First-principles data

Compound; Symmetry; Case; Method; Result; experimental value
Hf3ZrRu2; P4/mmm; -; r²SCAN; calculated band gap with spin-orbit coupling 0.00 eV; -
Cu2Ta3S6; Cmc21; -; HSE; calculated band gap with spin-orbit coupling 0.00 eV; -
IrGaSn; I4/mmm; -; r²SCAN; calculated band gap with spin-orbit coupling 0.00 eV; -
Y2Pd2Sn; Cmmm; -; r²SCAN; calculated band gap with spin-orbit coupling 0.00 eV; -
L10 MnIr; -; -; r²SCAN; calculated band gap with spin-orbit coupling 0.00 eV; -
SrPd7Sn2P2; C2/m; -; HSE; calculated band gap with spin-orbit coupling 0.00 eV; -
Zr5Sn3; P63/mcm; -; r²SCAN; calculated band gap with spin-orbit coupling 0.00 eV; band gap 0 eV (a metal, no gap)
YTiAu4; P4/mmm; -; r²SCAN; calculated band gap with spin-orbit coupling 0.00 eV; -
GaSe0.636Te0.364; P63/mmc; randomly substituted solid solution; HSE; "calculated band gap with spin-orbit coupling 1.51 eV; calculated least direct gap 1.64 eV; calculated gap bowing 0.07 eV"; -
HfCuZn; Immm; -; r²SCAN; calculated band gap with spin-orbit coupling 0.00 eV; -